First-principles data

r2SCAN+U gives Sr3Mn2TiO9 (P-3m1) (temp. 300 K) a phonon frequency below which 50% of the heat is carried of 107 cm-1 and a phonon frequency below which 90% of the heat is carried of 356 cm-1. DFT-r2SCAN gives hexagonal MnNiSi a net spin moment of 1.19 μB per atom. Experiment gives MnNiSi (Pnma) a net moment of 0.873 μB/atom. DFT-r2SCAN gives Fe2IrGa (P4/mmm) a PDOS(EF) of iron 3d orbitals per eV per atom of Fe of 0.50, a PDOS(EF) of iridium 5d orbitals per eV per atom of Ir of 0.49, a PDOS(EF) of gallium 4s orbitals per eV per atom of Ga of 0.072 and a PDOS(EF) of gallium 4p orbitals per eV per atom of Ga of 0.14. DFT-r2SCAN gives the (100) surface of SrPtIn4 (Cmcm) (SrPtIn4-terminated, with SrPtIn4 beneath) a surface energy σ of 0.81 J/m².